Au(SeO3)Cl (space group P-1) by r2SCAN+rVV10 → per-atom electron population of the occupied Au(5d) states 8.9, Au 5d-band center vs. VBM (occupied states) -3.42 eV, per-atom electron population of the occupied Se(4p) states 2.1, Se 4p-band center vs. VBM (occupied states) -4.95 eV, per-atom electron population of the occupied Cl(3p) states 5.4, Cl 3p-band center vs. VBM (occupied states) -1.49 eV
TlCr2OsO8 (space group Cmmm) by r2SCAN+U → EFG asymmetry (Tl) 0.62, EFG Vzz (Cr) 3.19 ×10²¹ V/m², EFG asymmetry (Cr) 0.49, modulus of the chromium nuclear quadrupole coupling e²Qq/h 11.6 MHz, highest-frequency Cr NQR line 6.02 MHz
Hf3ZrN3 (space group I-43m) by DFT-r2SCAN → per-atom electron population of the occupied Hf(5d) states 2.5, EF-referenced center of mass of the occupied Hf 5d partial DOS -3.84 eV, per-atom electron population of the occupied Zr(4d) states 2.8, EF-referenced center of mass of the occupied Zr 4d partial DOS -2.28 eV, per-atom electron population of the occupied N(2p) states 4.1, EF-referenced center of mass of the occupied N 2p partial DOS -5.62 eV
Fe6Si (space group R-3m), P = 7.5 GPa by PBEsol+DMFT → calculated Eg 0.00 eV
Zr2MoNi (space group P4/mmm) by DFT-r2SCAN → PDOS(EF) of zirconium 4d orbitals per eV per atom of Zr 0.64, PDOS(EF) of molybdenum 4d orbitals per eV per atom of Mo 1.13, PDOS(EF) of nickel 3d orbitals per eV per atom of Ni 0.41
BaThIr4Ge4 (space group P4/mmm) by DFT-r2SCAN → modulus of rigidity 71 GPa, elastic modulus (E) 175 GPa
Cd4SnSSe4 (space group R3m) by DFT-HSE06 → volume per atom 23.3 Å3/atom
Sc2Ni3Zn (space group P6_3/mmc) by DFT (LDA) → D(E) averaged from about 0.4 eV below to about 0.4 eV above EF 0.675 states/eV per atom
Cs3Bi2I6Cl3 (space group P-3m1) by SCAN → length of lattice vector a 8.300 Å, lattice parameter c 10.063 Å; vs expt.: a = 8.244, c = 10.034 Å (trigonal layered <111> halide perovskite, 300 K, synchrotron powder XRD refinement)
1L-Bi2Se3/1L-MoSe2 by r2SCAN+rVV10 → areal binding energy 15.19 meV Å⁻², d_int 3.449 Å
YWN3 (space group C2/c), Nb on W's site by DD-RSH-CAM → (+3/+2) triple donor level above the valence band 1.21 eV, (+3/+2) triple donor level below the conduction band 2.54 eV, (+2/-1) transition level above the valence band 1.29 eV, (+2/-1) transition level below the conduction band 2.46 eV
Na3La2PuTe6 (space group C2/m) by r2SCAN+rVV10 → Pu-projected spin moment magnitude from a calculation with spin-orbit coupling 4.78 Bohr magnetons
baddeleyite (ZrO2), Ge atom occupying a Zr lattice site complexed with a Zr vacancy defect (Ge_Zr–Vac_Zr) by PBE0 (remark: Ge_Zr–v_Zr(-4) may not be converged) → metastable (-4/-5) transition level above the valence band 4.75 eV
Cu2AlBS4 (space group I-4), sulfur 2p core state, reference: 2H-TaS2, in space group 194 by DFT-r2SCAN → binding energy below the valence band edge 162.48 eV, core-level shift (CLS) 1.67 eV, initial-state contribution to the binding energy shift 0.85 eV, final-state relaxation component of ΔBE 0.81 eV
BaMg2V2O8 (space group R-3) by r2SCAN shifted to the HSE06 gap → refractive index perpendicular to the c axis at 589 nm 1.97, index of refraction for c-polarized light (589 nm) 2.02
SiSSe (space group Ima2), -1% biaxial strain in the (010) plane by HSE06+D3 → lowest zone-centre optic mode frequency (negative when imaginary) 52.88 cm^-1
orthorhombic Ru2Si(001)/anosovite-type Ta3N5(001) interface by r2SCAN+rVV10 (remark: this method failed a lab check: work of separation) → work of separation W_sep 2.31 J m-2
Ti3Zn2Sn (space group P4/mmm), on the lattice of Ti3Zn2Ga by vdW-DF3-opt2 → D(E) averaged from about 0.2 eV below to about 0.2 eV above EF 0.867 states/eV per atom
gamma-TiH (space group P42/mmc) by DFT-r2SCAN → phonon contribution to the Helmholtz free energy (T = 50 K) 143 meV/atom, phonon contribution to the Helmholtz free energy (T = 100 K) 142 meV/atom, phonon contribution to the Helmholtz free energy (T = 200 K) 135 meV/atom, phonon contribution to the Helmholtz free energy (T = 298 K) 123 meV/atom, phonon contribution to the Helmholtz free energy (T = 600 K) 61 meV/atom, phonon contribution to the Helmholtz free energy (T = 1000 K) -63 meV/atom
LaPS (space group Pnma), hole carriers by r2SCAN + SOC (remark: The undoped crystal's own electrons and holes change the coefficient by 10 μV/K or more up to 10¹⁹ per cm³ at 600 K and up to 10²⁰ at 900 K, and the second set's often at heavier doping and lower temperature too. Those values, of which some even have their sign reversed, hang on the gap, and on giving electrons and holes the same relaxation time. r2SCAN usually makes a gap too narrow. HSE06 gives these bands a gap of 0.73 eV) → S at carrier concentration 1e+18 cm⁻³ and T = 900 K -235 uV/K, S at carrier concentration 1e+19 cm⁻³ and T = 900 K -78 uV/K, S at carrier concentration 1e+20 cm⁻³ and T = 900 K 321 uV/K, S at carrier concentration 1e+21 cm⁻³ and T = 900 K 153 uV/K
Zn4GeTeSe4 (space group I4/m) by N12 → formation energy per atom -0.26 eV/atom
Cs2TlSb2Cl9 (space group P-3m1), antimony-121 Mössbauer spectra by r2SCAN+rVV10 → δ(Sb) relative to InSb -9.61 mm/s, Sb quadrupole coupling constant 1.96 mm/s, EFG Vzz (Sb) -4.47 ×10²¹ V/m², EFG asymmetry (Sb) 0.00
Mo5Sn (space group Cmmm), with the lattice vectors of Ta5Sn by DFT-HSE06 → calculated Eg 0.00 eV
PdGaSn (space group F-43m), on the lattice of PdAlSn by DFT (LDA) → lowest zone-centre optic mode frequency (negative when imaginary) 140.6 cm^-1
CdO (space group Fm-3m), +1% biaxial strain in the (001) plane by PET-MAD-S 1.6 (machine-learned potential) → ΔE vs. the undeformed cell 1.721 meV/atom, average in-plane stress (tensile positive) 2.052 GPa
CsLi2ScI6 (space group R-3) by r2SCAN+rVV10 → in-plane (ab) electron effective mass 3.6 m0
Sm2SiO4Se (space group Pbcm) by DFT-r2SCAN → root mean square displacement (RMSD) of O along the crystallographic a axis at 298 K 0.075 Å, rms displacement of O along the b axis at 298 K 0.077 Å, r.m.s. amplitude of thermal vibration of O along the c-axis at T = 298 K 0.077 Å, root mean square displacement (RMSD) of Se along the crystallographic a axis at 298 K 0.087 Å, rms displacement of Se along the b axis at 298 K 0.099 Å, r.m.s. amplitude of thermal vibration of Se along the c-axis at T = 298 K 0.086 Å
PbTi2O5 (space group Pmmn), (100) surface, 7.4 Å film by SevenNet-l3i5 (machine-learned potential) → surface energy per unit area 0.57 J m-2
La2Ni4AuSi3 (space group P-4m2) by DFT-r2SCAN → EFG Vzz (La) -4.49 ×10²¹ V/m², EFG asymmetry (La) 0.48, modulus of the lanthanum nuclear quadrupole coupling e²Qq/h 22.4 MHz, highest-frequency La NQR line 4.68 MHz
Pm-3m CsBr(110) on P3121 Te(10-10) by r2SCAN+rVV10 → work of separation W_sep 0.286 J m-2, d_min (film–substrate) 3.43 Å, interface dipole potential -0.750 eV
α-CuAlCl4, small electron polaron by DFT-r2SCAN → EST 0.64 eV, trap level below the conduction band edge 2.43 eV, lattice distortion energy 1.79 eV
amorphous arsenic-antimony-tellurium-selenium (28 at.% As, 8 at.% Sb, 40 at.% Te and 24 at.% Se) by r2SCAN+rVV10 (remark: a learned potential made the glass; this method failed its lab check; its conductivities tend to be low) → thermal conductivity (Allen-Feldman, 100 K) 0.128 W m-1 K-1, thermal conductivity (Allen-Feldman, 150 K) 0.133 W m-1 K-1, thermal conductivity (Allen-Feldman, 200 K) 0.135 W m-1 K-1, thermal conductivity (Allen-Feldman, 250 K) 0.136 W m-1 K-1, thermal conductivity (Allen-Feldman, 400 K) 0.137 W m-1 K-1, thermal conductivity (Allen-Feldman, 500 K) 0.137 W m-1 K-1